Cs2SnCl6 (K2PtCl6 type (J1_1), Fm-3m, 36 atoms per cell) was studied experimentally, and its unit cell volume equals 1120 Å³. As measured, VCl3 (hexagonal, R-3, hexagonal axes, Z = 6, 298 K) is found to have a unit cell volume of 552 Å³. As measured, TiS2 (hexagonal, P-3m1, 3 atoms per cell) is found to have a unit cell volume of 57 Å³. As measured, MgNB9 (trigonal, R-3m, hexagonal axes, Z = 6) is found to have a unit cell volume of 526 Å³. Th (fcc, Fm-3m, 4 atoms per cell) was studied experimentally, and its unit cell volume equals 128 Å³. As measured, CdH8C4O6 (P21/c, 76 atoms per cell, 293 K, diffraction) is found to have a unit cell volume of 757 Å³. BaCd2Ge2 (I4/mmm, 10 atoms per cell, 298 K, diffraction) was studied experimentally, and its unit cell volume equals 250 Å³. CePd2P2 (ThCr2Si2-type tetragonal, I4/mmm, 10 atoms per cell, 300 K, powder XRD) was studied experimentally, and its unit cell volume equals 171 Å³. As measured, CaYb2O4 (Pnma, 28 atoms per cell, diffraction) is found to have a unit cell volume of 374 Å³. FeB2 (P6/mmm, 3 atoms per cell, diffraction) was studied experimentally, and its unit cell volume equals 24 Å³. CsNdNb2O7 (Pmc21, Z = 2, diffraction) was studied experimentally, and its unit cell volume equals 333 Å³. CaH4C5N2O5 (P21/c, Z = 4, 295 K, diffraction) was studied experimentally, and its unit cell volume equals 672 Å³. As measured, AsH7C2O2 (C2/c, 96 atoms per cell, 200 K, diffraction) is found to have a unit cell volume of 938 Å³. Dy3Sc2Ga3O12 (Ia-3d, Z = 8, 295 K, powder X-ray diffraction) was studied experimentally, and its unit cell volume equals 1950 Å³. FeF2 (rutile type, P42/mnm, Z = 2) was studied experimentally, and its unit cell volume equals 72 Å³. Au8Al3 (hexagonal axes, R-3c, hexagonal axes, 132 atoms per cell) was studied experimentally, and its unit cell volume equals 2160 Å³. Sr2P3Pd3 (Pmmm, 32 atoms per cell, diffraction) was studied experimentally, and its unit cell volume equals 605 Å³. C6H7I3N (P-1, Z = 2, 296 K, diffraction) was studied experimentally, and its unit cell volume equals 544 Å³. As measured, RbAl3P6O20 (C2221, Z = 4, diffraction) is found to have a unit cell volume of 1520 Å³. LaOF (γ (tetragonal), P4/nmm, 6 atoms per cell, 823 K, powder X-ray diffraction) was studied experimentally, and its unit cell volume equals 100 Å³. As measured, Sm9Sb5O5 (P4/n, Z = 2, 296 K, diffraction) is found to have a unit cell volume of 904 Å³. As measured, CeAg6N9O27 (R-3c, hexagonal axes, 258 atoms per cell, 293 K, diffraction) is found to have a unit cell volume of 3400 Å³. LaGa2Al2 (BaAl4 type, I4/mmm, Z = 2, approximate composition, end of homogeneity range) was studied experimentally, and its unit cell volume equals 204 Å³. BaB2O4 (R-3c, hexagonal axes, 126 atoms per cell, 298 K, diffraction) was studied experimentally, and its unit cell volume equals 1760 Å³.